r2SCAN+U predicts that MoFeO₄ (P2/c, monoclinic) has a volume of 11.1 Å³ per atom.
HSE06 + spin-orbit coupling predicts that ThSe2 (Pnma) has a undoped Seebeck coefficient with scattering by density of states (600 K) of -86 μV/K and a undoped Seebeck coefficient with scattering by density of states (900 K) of -222 μV/K.
r2SCAN+rVV10 predicts that C₁₇H₁₅N₂O₃P (P-1, triclinic) has a field gradient Vzz (P) of 3.47 ×10²¹ V/m² and a field gradient's asymmetry (P) of 0.19.
r2SCAN+rVV10 with HSE06 band edges gives cubic GaAs(110) grown on orthorhombic PdSe₂(001) a valence offset (film less substrate) of 0.118 eV.
r2SCAN predicts that TaYGe (I4/mmm, tetragonal) has a states at the Fermi level per eV per atom of its element (Y 4d) of 0.52, a states at the Fermi level per eV per atom of its element (Ta 5d) of 0.74, a states at the Fermi level per eV per atom of its element (Ge 4s) of 0.007 and a states at the Fermi level per eV per atom of its element (Ge 4p) of 0.19.
r2SCAN+U predicts that ZrMnBa₂O₆ (Fm-3m, cubic) (600 K) has a lattice thermal conductivity of 5.2 W/(m K), an isotopically pure lattice thermal conductivity of 5.2 W/(m K), a lattice thermal conductivity in 100 nm grains of 3.8 W/(m K), a lattice thermal diffusivity of 1.8 mm²/s, an isochoric heat capacity of 2.96 MJ/(m³ K) and a heat capacity weighted anharmonic linewidth percent of frequency of 3.6.
r2SCAN+rVV10 shifted to the HSE06 gap predicts that ZrMgBa₂Se₅ (Cmc2₁, orthorhombic) has a refractive index at long wavelengths of 2.56, an electronic permittivity of 6.57, a refractive index at 589 nm of 2.87, a birefringence at long wavelengths of 0.174, a birefringence at 589 nm of 0.251 and an onset of direct absorption at 1 per μm of 1.89 eV.
r2SCAN gives MgLi₂GeO₄ (Pmn2₁, orthorhombic) (600 K) a frequency below which heat is carried (50%) of 95 cm-1 and a frequency below which heat is carried (90%) of 278 cm-1.
r2SCAN predicts that InK₆O₄ (P6₃mc, hexagonal) has an absorption of a small sphere in water (400 to 700 nm) of 2.8 μm²/μm³ and an absorption of a small sphere in water (700 to 1350 nm) of 18 μm²/μm³.
r2SCAN gives Ni₉VMg₂ (P4/mmm, tetragonal) a magnetisation of 0.20 T and a spin polarisation at Fermi level of -66 %.
r2SCAN predicts that natisite-type TiNa₂GeO₅ (remark: without LO-TO splitting) has a highest zone-center phonon of 868 cm⁻¹.
r2SCAN+rVV10 predicts that W(100) [Im-3m] on top of trigonal Te(10-10) has a shortest distance across of 2.63 Å and an interface dipole of -0.14 eV.
r2SCAN predicts that Ti12Al3Si (Pmmm) has a formation energy of -0.28 eV per atom.
r2SCAN gives Pd₃HfMg₂ (P4/mmm, tetragonal) a states at the Fermi level of 0.47 per eV per atom.
PBEsol gives Cu₂UP₂O₁₀ (C2/m, monoclinic) a lattice constant a of 14.12 Å, a lattice constant b of 5.775 Å, a lattice constant c of 5.040 Å, a density of 4.970 g/cm³, a mean distance to the nearest neighbour of 1.651 Å and a β of the conventional cell of 107.4 °. When it is measured, a = 14.04, b = 5.76, c = 5.028 Å (on the paper's own axes).
r2SCAN+rVV10 gives the (100) surface of As2S5 (Fdd2) (ending in S (out of AsS) over As (out of AsS) and S) a filled surface states above valence top of 0.32 eV, an empty surface states below conduction bottom of 0.16 eV and a tensile surface stress averaged over directions of 0.0 N/m.